Simulation summary

formula	symmetry	system	method	remark	result	experiment
Co-V compound CoV	Pm-3m	-	PBEsol+DMFT	-	coefficient of the T-linear term in the electronic heat capacity 28.60 mJ/(mol K²)	-
Sr<sub>2</sub>NF	Fd-3m	-	DFT (r2SCAN)	-	constant-volume heat capacity at 50 K 25.2 J/(mol K); constant-volume heat capacity at 100 K 58.0 J/(mol K); constant-volume heat capacity at 200 K 83.2 J/(mol K); constant-volume heat capacity at 298 K 91.2 J/(mol K); constant-volume heat capacity at 600 K 97.6 J/(mol K); constant-volume heat capacity at 1000 K 98.8 J/(mol K)	-
Mg-Hf-Ru-Rh compound MgHfRuRh	F-43m	-	DFT (r2SCAN)	-	convex hull distance ΔE<sub>hull</sub> 56 meV per atom; E<sub>coh</sub> 5.61 eV per atom; DOS at E<sub>F</sub> 0.55 per eV per atom; bare electronic specific heat coefficient γ 5.20 mJ/(mol K²); ρ<sub>calc</sub> 10.68 g cm⁻³; formation energy with SOC -0.660 eV per atom	-
NbCuSe2	P63mc	-	PBEsol+DMFT	-	coefficient of the T-linear term in the electronic heat capacity 0.312 mJ/(mol K²)	-
Zr-Fe-Pd compound Zr<sub>5</sub>Fe<sub>2</sub>Pd	I4/mcm	-	DFT (r2SCAN)	-	convex hull distance ΔE<sub>hull</sub> 106 meV per atom; E<sub>coh</sub> 5.39 eV per atom; DOS at E<sub>F</sub> 0.93 per eV per atom; bare electronic specific heat coefficient γ 17.52 mJ/(mol K²); ρ<sub>calc</sub> 7.40 g cm⁻³	-
monoclinic Ga<sub>2</sub>O<sub>3</sub>	-	-	DFT (r2SCAN)	-	50 K vibrational entropy 3.5 J/(mol K); 100 K vibrational entropy 17.5 J/(mol K); 200 K vibrational entropy 53.0 J/(mol K); 298 K vibrational entropy 85.0 J/(mol K); 600 K vibrational entropy 158.0 J/(mol K); 1000 K vibrational entropy 218.0 J/(mol K)	standard entropy 20.31 cal/(mol K) (β, 298 K)
MgIrO4	Pnc2	-	DFT (r2SCAN)	-	constant-volume heat capacity at 50 K 9.6 J/(mol K); constant-volume heat capacity at 100 K 34.8 J/(mol K); constant-volume heat capacity at 200 K 81.6 J/(mol K); constant-volume heat capacity at 298 K 108.6 J/(mol K); constant-volume heat capacity at 600 K 136.8 J/(mol K); constant-volume heat capacity at 1000 K 144.6 J/(mol K)	-
Li-Pd-Zn compound Li<sub>3</sub>Pd<sub>3</sub>Zn<sub>2</sub>	R3m	-	DFT (r2SCAN)	-	convex hull distance ΔE<sub>hull</sub> 7 meV per atom; E<sub>coh</sub> 2.99 eV per atom; DOS at E<sub>F</sub> 0.33 per eV per atom; bare electronic specific heat coefficient γ 6.24 mJ/(mol K²); ρ<sub>calc</sub> 7.20 g cm⁻³	-
titanium rhodium phosphide (Ti<sub>2</sub>Rh<sub>5</sub>P)	Pbam	-	DFT (r2SCAN)	-	convex hull distance ΔE<sub>hull</sub> 0.0 meV per atom; E<sub>coh</sub> 5.87 eV per atom; DOS at E<sub>F</sub> 0.10 per eV per atom; bare electronic specific heat coefficient γ 1.92 mJ/(mol K²); ρ<sub>calc</sub> 9.77 g cm⁻³	-
Co-Pt compound CoPt<sub>4</sub>	I4/mmm	-	DFT (r2SCAN)	-	convex hull distance ΔE<sub>hull</sub> 31 meV per atom; E<sub>coh</sub> 5.57 eV per atom; DOS at E<sub>F</sub> 1.04 per eV per atom; bare electronic specific heat coefficient γ 12.25 mJ/(mol K²); ρ<sub>calc</sub> 19.18 g cm⁻³; formation energy with SOC -0.075 eV per atom	-
scandium iridium boride (ScIr<sub>3</sub>B<sub>3</sub>)	P6<sub>3</sub>/m	-	DFT (r2SCAN)	-	convex hull distance ΔE<sub>hull</sub> 103 meV per atom; E<sub>coh</sub> 6.86 eV per atom; DOS at E<sub>F</sub> 0.36 per eV per atom; bare electronic specific heat coefficient γ 5.88 mJ/(mol K²); ρ<sub>calc</sub> 12.75 g cm⁻³; formation energy with SOC -0.565 eV per atom	-
hafnium titanium antimonide (HfTiSb)	Pnma	-	DFT (r2SCAN)	-	convex hull distance ΔE<sub>hull</sub> 0.0 meV per atom; E<sub>coh</sub> 5.12 eV per atom; DOS at E<sub>F</sub> 0.55 per eV per atom; bare electronic specific heat coefficient γ 3.87 mJ/(mol K²); ρ<sub>calc</sub> 9.55 g cm⁻³; formation energy with SOC -0.589 eV per atom	-
La-Pd-Ag compound La<sub>6</sub>PdAg<sub>2</sub>	Amm2	-	DFT (r2SCAN)	-	convex hull distance ΔE<sub>hull</sub> 37 meV per atom; E<sub>coh</sub> 4.00 eV per atom; DOS at E<sub>F</sub> 0.92 per eV per atom; bare electronic specific heat coefficient γ 19.62 mJ/(mol K²); ρ<sub>calc</sub> 6.98 g cm⁻³	-
AgGe<sub>5</sub>Te<sub>6</sub>	C2/m	-	r2SCAN+rVV10	-	convex hull distance ΔE<sub>hull</sub> 35 meV per atom; E<sub>coh</sub> 3.24 eV per atom; DOS at E<sub>F</sub> 0.42 per eV per atom; bare electronic specific heat coefficient γ 11.8 mJ/(mol K²); ρ<sub>calc</sub> 6.67 g cm⁻³; formation energy with SOC -0.026 eV per atom	-
Ta-V-Ni-Hg compound TaV<sub>2</sub>Ni<sub>6</sub>Hg<sub>3</sub>	Cmmm	-	PBEsol+DMFT	-	coefficient of the T-linear term in the electronic heat capacity 25.31 mJ/(mol K²)	-
amorphous Al<sub>0.65</sub>Zr<sub>0.24</sub>Si<sub>0.11</sub>O<sub>1.68</sub>	-	-	r2SCAN+rVV10	a learned potential made the glass	phonon contribution to the entropy at 300 K 1.78 k_B per atom; ZPE 86.5 meV per atom	-
NiAl	P213	-	DFT (r2SCAN)	-	lowest ω<sub>opt</sub>(Γ) (< 0 if imaginary) 164.0 cm⁻¹; linear CTE α<sub>avg</sub> (300 K) 9.900 10⁻⁶/K; thermodynamic Grüneisen parameter γ<sub>th</sub> at 300 K 1.654; heat capacity C<sub>p</sub> at 300 K 44.62 J/(mol K); absolute entropy at 298.15 K 46.58 J/(mol K)	NiAl (B2 (CsCl type), Pm-3m): linear thermal expansion coefficient 15.1 10⁻⁶/K; NiAl (Pm-3m): heat capacity 10.984 cal/(mol K) (298 K); NiAl (cubic, Pm-3m): standard entropy 54.1 J/(mol K) (298 K)
Ca2PtAg	P21/m	-	DFT (r2SCAN)	-	convex hull distance ΔE<sub>hull</sub> 0.0 meV per atom; E<sub>coh</sub> 3.85 eV per atom; DOS at E<sub>F</sub> 0.35 per eV per atom; bare electronic specific heat coefficient γ 3.32 mJ/(mol K²); ρ<sub>calc</sub> 6.52 g cm⁻³; formation energy with SOC -0.645 eV per atom	-
ScAgSe2	P-421m	-	PET-OMAD-S (machine-learned potential)	-	lowest ω<sub>opt</sub>(Γ) (< 0 if imaginary) 53.20 cm⁻¹; linear CTE α<sub>avg</sub> (300 K) 13.45 10⁻⁶/K; in-plane (⊥ c) coefficient of linear thermal expansion at 300 K 28.03 10⁻⁶/K; α<sub>c</sub> at 300 K -15.71 10⁻⁶/K; thermodynamic Grüneisen parameter γ<sub>th</sub> at 300 K 1.307; heat capacity C<sub>p</sub> at 300 K 97.16 J/(mol K)	-
Y-Cu compound YCu<sub>2</sub>	Imma	-	r2SCAN with the coupling to phonons	-	γ (r2SCAN, with SOC correction if any) 6.59 mJ/(mol K²)	Sommerfeld coefficient 8.19 mJ/(mol K²) (from 1.5 to 300 K, from the heat capacity, on a polycrystal)
Ti4CoIr	P4/mmm	-	DFT (r2SCAN)	-	convex hull distance ΔE<sub>hull</sub> 35 meV per atom; E<sub>coh</sub> 5.61 eV per atom; DOS at E<sub>F</sub> 0.56 per eV per atom; bare electronic specific heat coefficient γ 7.92 mJ/(mol K²); ρ<sub>calc</sub> 8.25 g cm⁻³; formation energy with SOC -0.509 eV per atom	-
BaCu9Ge4	I4/mcm	-	DFT (r2SCAN)	-	convex hull distance ΔE<sub>hull</sub> 0.0 meV per atom; E<sub>coh</sub> 3.92 eV per atom; DOS at E<sub>F</sub> 0.18 per eV per atom; bare electronic specific heat coefficient γ 6.0 mJ/(mol K²); ρ<sub>calc</sub> 8.08 g cm⁻³	-
barium antimonide (BaSb)	C2/m	-	DFT-PBEsol	-	lowest ω<sub>opt</sub>(Γ) (< 0 if imaginary) 53.50 cm⁻¹; linear CTE α<sub>avg</sub> (300 K) 17.22 10⁻⁶/K; thermodynamic Grüneisen parameter γ<sub>th</sub> at 300 K 1.503; heat capacity C<sub>p</sub> at 300 K 50.70 J/(mol K); absolute entropy at 298.15 K 100.24 J/(mol K)	-
nickel titanium nitride (Ni<sub>2</sub>Ti<sub>3</sub>N<sub>3</sub>)	I4/mmm	double counting: fixed, bands: r2scan, kelvin: 600	r2SCAN+DMFT at 600 K with a fixed double counting	-	proportion of states on the magnetic ions at the poorer edge of the DMFT band gap, defined as 0 if the gap is absent or set by a broad band 0.00 %; electronic heat capacity coefficient by DMFT 20.0 mJ/(mol K²)	-